crystal & symmetry & system & method & volume per atom [A^3/atom] & lab value \\
\hline
Sn2W2S3Se5 & Pm & - & r2SCAN+rVV10 & 23 & - \\
Tl2BiInSe4 & R-3m & - & r2SCAN & 29 & - \\
La4 O8 Pt1 & Cmmm, No. 65 & at a pressure of 6 GPa & r2SCAN+D3(BJ)-ATM & 14 & - \\
B2 H8 Na3 & R-3m, No. 166 & - & r2SCAN+rVV10 & 12 & - \\
Cu1 Rh3 Sc4 & P4/mmm, No. 123 & - & r2SCAN & 17 & - \\
Na3 P2 Sb1 Sr3 & P-62m, No. 189 & - & PET-OMat-S (machine-learned potential) & 28 & - \\
NaScCr$_{2}$O$_{8}$·2H$_{2}$O & C2/c, No. 15 & - & r2SCAN & 11 & - \\
Ba2 O4 Pa1 & Pbam, No. 55 & - & r2SCAN & 19 & - \\
Co3 Ge3 Ni1 Si1 & R3, No. 146 & - & r2SCAN & 12 & - \\
copper diphosphide & P2$_{1}$/c, No. 14 & - & r2SCAN0 & 16 & volume = 16.14 Å³/atom (diffraction) \\
Cd1 Se1 Sn1 Te1 & P4mm, No. 99 & - & optB88-vdW & 30 & - \\
C14H10BrN3 & Cc & - & r2SCAN+rVV10 & 11 & - \\
As1 Ga3 P2 & P3m1, No. 156 & +3% isotropic strain within the (0001) plane & PBEsol+D3(BJ) & 22 & - \\
Ge5 Si1 Y6 & C2, No. 5 & - & PBEsol & 22 & - \\
N4 Sn2 Ta1 Y1 & P1, No. 1 & - & r2SCAN+rVV10 & 17 & - \\
cubic cadmium(II) selenide & F-43m, No. 216 & - & r2SCAN & 29 & CdSe (P63mc): volume = 28.05 Å³/atom (diffraction) \\